Simulation summary

When CdPbAg2Cl6 (R-3) is calculated with r2SCAN+rVV10 shifted to the HSE06 gap, the optical absorption edge at 1 μm⁻¹ (direct transitions only) is 4.27 eV, the computed offset of the absorption onset above the band gap is 0.23 eV, the optical absorption edge at 10 μm⁻¹ (direct transitions only) is 4.59 eV, the direct absorption coefficient at 589 nm is 0.00 per μm and the ideal solar cell efficiency for a 0.5 μm thick absorber with direct absorption only is 0.0 %. We ran r2SCAN+rVV10 on MgGaBi2 (P4/mmm) and found that its occupied Bi 6p band center relative to the Fermi level is -2.88 eV. When LiCuThS3 (Cmcm) is calculated with r2SCAN with spin–orbit coupling, the spin splitting ΔEVB is 0.00 meV, the α (VB spin splitting) is 0.00 eV Å, the CB spin splitting is 0.00 meV and the spin-splitting coefficient αCB is 0.00 eV Å. We ran SOGGA on a neutral phosphorus-on-cobalt antisite in CoRhP (P4/nmm) (24-site supercell) and found that its DOS within ~0.4 eV of EF is 0.554 states/eV per atom. When TiCeF6 (Immm) is calculated with r2SCAN+U, the electron band mass is 10.00 m_0. We ran r2SCAN+rVV10 on a-Si–Ca–Ge–O (20.9 at.% Si, 9.9 at.% Ca, 5.9 at.% Ge and 63.4 at.% O) (remark: a learned potential made the glass) and found that its volumetric mass density is 2.871 g/cm³, its Young modulus is 63.997 GPa, its average cation coordination number is 4.644, its avg. bond length is 1.930 Å and its formation energy per atom (E_form) is -2.857 eV/atom. When Ti3Bi4O12 (Pc) is calculated with DFT-r2SCAN, the u_rms(O) along a at 298 K is 0.099 Å, the √⟨u_b²⟩ of O at 298 K is 0.093 Å and the rms displacement of O along c at 298 K is 0.094 Å. We ran RPBE on C15 Mo2Zr and found that its cell volume per atom is 18.7 Å³/atom. Experimentally, it has a volume of 18.36 Å³/atom (diffraction). We ran DFT-r2SCAN on YScAl2 (P4/mmm) and found that its yttrium 4d density of states at the Fermi energy per eV per yttrium atom is 0.45, its scandium 3d density of states at the Fermi energy per eV per scandium atom is 0.55 and its aluminum 3p density of states at the Fermi energy per eV per aluminum atom is 0.12. When SnMn2Cl6 (P-31m) is calculated with r2SCAN+U+rVV10, the 3d-projected electron count per Mn site in the occupied bands is 5.2, the normalized first moment of the occupied Mn 3d projected density of states about the VBM is -3.20 eV, the 5s-projected electron count per Sn site in the occupied bands is 2.0, the normalized first moment of the occupied Sn 5s projected density of states about the VBM is -4.66 eV, the 5p-projected electron count per Sn site in the occupied bands is 1.3 and the 3p-projected electron count per Cl site in the occupied bands is 5.6. When Ag6S2Se (I4/mmm) is calculated with PET-OMat-S (machine-learned potential), the ΔEf is -0.01 eV/atom. When Zr4N3 (C2/m) is calculated with DFT-r2SCAN, the superconducting gap variation across the Fermi surface (r2SCAN, SOC-corrected where applicable) is 47 %, the clean-limit London penetration depth (r2SCAN, with any spin-orbit correction) is 60 nm, the ξ0 (clean limit, r2SCAN + any SOC correction) is 372 nm, the λ × mean-squared phonon energy from r2SCAN (SOC correction included, if any) is 617 meV² and the logarithmic average phonon frequency ω_log is 27.8 meV. We ran DFT-r2SCAN on MgPd8 (I4/mmm) and found that its mean Bader atomic volume of magnesium is 5.2 Å3 and its mean Bader atomic volume of palladium is 16.2 Å3. We ran DFT-r2SCAN on Ag3Cu3Ti2 (Pmm2) ((001) plane strained biaxially by +2.4%) and found that its DOS within ~0.2 eV of EF is 0.687 states/eV per atom, its strain energy per atom is 10.35 meV/atom and its half-trace of the in-plane stress tensor (compression negative) is 4.632 GPa. We ran DFT-r2SCAN on epsilon-Al8Fe5 and found that its elastic modulus c11 is 234 GPa, its elastic modulus c12 is 82.2 GPa and its elastic modulus c44 is 44.5 GPa. We ran DFT-r2SCAN on RhScCa3O6 (R-3c) and found that its static dielectric constant κ is 15.2. We ran DFT-r2SCAN on BaCa2In6O12 (P-6) and found that its largest longitudinal component of the piezoelectric stress tensor in any direction is 0.26 C/m², its piezoelectric coefficient d33 maximized over crystal orientation is 2.0 pC/N, its highest shear-mode piezoelectric charge coefficient is 4.0 pC/N, its abs(dh) is 0.0 pC/N, its maximum g33 over all directions is 13.9 mV m/N and its maximum thickness-mode electromechanical coupling coefficient k_t² is 0.2 %. When Mg2Y3 (P4/mmm) is calculated with DFT-r2SCAN, the ΔEf is -0.08 eV/atom. When Pd7Mg2Sb2 (Imm2) is calculated with DFT-r2SCAN, the computed band gap is 0.00 eV. When Sc2Se3 (Fddd) (ε_[001] = +3%, uniaxial) is calculated with MACE-MPA-0 (machine-learned potential), the strain energy per atom is 5.535 meV/atom and the σ (uniaxial, tension positive) is 2.354 GPa. We ran r2SCAN+U on UTl2NaCl6 (C2/m) and found that its saturation magnetisation μ_0M_s is 0.11 T. We ran DFT-HSE06 on ZrGeO4 (I41/a) and found that its net magnetic moment μ is 0.00 μ_B/atom. We ran r2SCAN with spin–orbit coupling on holes in wolframite TaInO4 (P2/c) and found that its Seebeck coefficient α for a doping density of 1e+18/cm³ at 600 K is 831 μV K⁻¹, its Seebeck coefficient α for a doping density of 1e+19/cm³ at 600 K is 633 μV K⁻¹, its Seebeck coefficient α for a doping density of 1e+20/cm³ at 600 K is 436 μV K⁻¹ and its Seebeck coefficient α for a doping density of 1e+21/cm³ at 600 K is 247 μV K⁻¹. We ran DFT-HSE06 on URb2I4F2 (C2/m) and found that its maximum absolute local magnetic moment on U (atomic-sphere integration) is 1.57 μB. When Ca3Rh2(SeO3)6 (R-3c) is calculated with DFT-r2SCAN, the calcium electric field gradient (Vzz) is 1.65 ×10²¹ V/m², the η of the EFG at Ca is 0.39, the magnitude of CQ(Ca) is 1.62 MHz, the highest ν_NQR(Ca) is 0.343 MHz, the selenium electric field gradient (Vzz) is -35.8 ×10²¹ V/m² and the η of the EFG at Se is 0.11. We ran DFT-r2SCAN on Co3Ge2 (P-6m2) and found that its unscreened free-electron (Drude) plasma energy is 2.52 eV, its lowest plasmon energy is 19.65 eV, its opaque-surface solar absorptance α_sol is 46 %, its visible light transmittance of a 10 nm film is 24 % and its average imaginary part of the interband relative permittivity (800–2500 nm) is 34. We ran r2SCAN+rVV10 on Bi2Te2S (P21/m) and found that its vibrational contribution to the free energy at 50 K is 16 meV/atom, its vibrational contribution to the free energy at 100 K is 7 meV/atom, its vibrational contribution to the free energy at 200 K is -26 meV/atom, its vibrational contribution to the free energy at 298 K is -71 meV/atom, its vibrational contribution to the free energy at 600 K is -254 meV/atom and its vibrational contribution to the free energy at 1000 K is -556 meV/atom. When a-Hf–La–Zr–O–N (15.3 at.% Hf, 13.8 at.% La, 9.2 at.% Zr, 46.3 at.% O and 15.4 at.% N) is calculated with r2SCAN+rVV10 (remark: a learned potential made the glass), the phonon heat capacity Cv(500 K) in the harmonic approximation is 0.353 J/(g K) and the phonon heat capacity Cv(600 K) in the harmonic approximation is 0.363 J/(g K). We ran r2SCAN+U on SrV2O5 (Pmmn) (at 300 K) and found that its phononic part of the thermal conductivity for heat flow along the crystallographic a axis is 10 W/mK, its b-axis lattice thermal conductivity is 7.1 W/mK and its c-axis lattice thermal conductivity is 4.6 W/mK. When Ni9TiSi2 (P4/mmm) is calculated with DFT-r2SCAN, the interband ε2 at 3 eV is 14 and the interband ε2 at 5 eV is 8.7. We ran DFT-r2SCAN on Zn4PdLa5 (P4/mmm) and found that its unscreened free-electron (Drude) plasma energy is 3.76 eV, its smallest principal value of unscreened ħω_p is 3.03 eV, its lowest plasmon energy is 11.55 eV, its −ε′/ε″ (633 nm) is 0.19, its opaque-surface solar absorptance α_sol is 38 % and its visible light transmittance of a 10 nm film is 23 %. We ran DFT-r2SCAN on MoW2Ta6 (C2/m) and found that its modulus of rigidity is 76.7 GPa, its Young modulus is 207 GPa, its Poisson ratio is 0.35, its ρ_calc is 16.6 g/cm³, its bulk modulus (K) is 230 GPa and its universal anisotropy is 0.08.